Experimental results

formula, source, cell volume V
"RbGa7 (R-3m, hexagonal axes, 48 atoms per cell, diffraction)", measured, "1078 Å³, or 22.46 Å³ per atom"
"MgO (face-centred cubic, Fm-3m, Z = 4)", measured, "74.25 Å³, or 9.28 Å³ per atom"
"SrC2 (C11, CaC2 type, I4/mmm, Z = 2)", measured, "112.3 Å³, or 18.72 Å³ per atom"
"Rb2Zr3OF12 (R-3m, hexagonal axes, Z = 6, diffraction)", measured, "1529 Å³, or 14.16 Å³ per atom"
"SrRh2Ge2 (ThCr2Si2 type, I4/mmm, Z = 2, X-ray powder diffraction)", measured, "188.5 Å³, or 18.85 Å³ per atom"
"Pb9Cl2O8F16 (R-3, hexagonal axes, 105 atoms per cell, 150 K, diffraction)", measured, "1768 Å³, or 16.84 Å³ per atom"
"La2O2Fe2OS2 (body-centred tetragonal layered oxychalcogenide, I4/mmm, Z = 2, 300 K, neutron powder diffraction)", measured, "292.6 Å³, or 16.26 Å³ per atom"
"Cr3Ga (Pm-3n, Z = 2)", measured, "100.7 Å³, or 12.58 Å³ per atom"
"Nb2CS2 (P-3m1, Z = 1, diffraction)", measured, "79.1 Å³, or 15.82 Å³ per atom"
"HgAl2Se4 (I-4, Z = 2)", measured, "347.6 Å³, or 24.83 Å³ per atom"
"CsNb4Cl11 (Pmma, 32 atoms per cell, diffraction)", measured, "746.2 Å³, or 23.32 Å³ per atom"
"CaGeF6 (R-3, hexagonal axes, 24 atoms per cell, powder X-ray diffraction)", measured, "354.4 Å³, or 14.77 Å³ per atom"
"CaMg2Ni9 (LaMg2Ni9 type, R-3m, hexagonal axes, 36 atoms per cell)", measured, "499.7 Å³, or 13.88 Å³ per atom"
"YNiAl (hexagonal ZrNiAl type, P-62m, 9 atoms per cell, 300 K, powder XRD)", measured, "165.3 Å³, or 18.36 Å³ per atom"
"LiGaO2 (orthorhombic wurtzite-like, Pna21, Z = 4, 300 K, Pna21 setting)", measured, "172.3 Å³, or 10.77 Å³ per atom"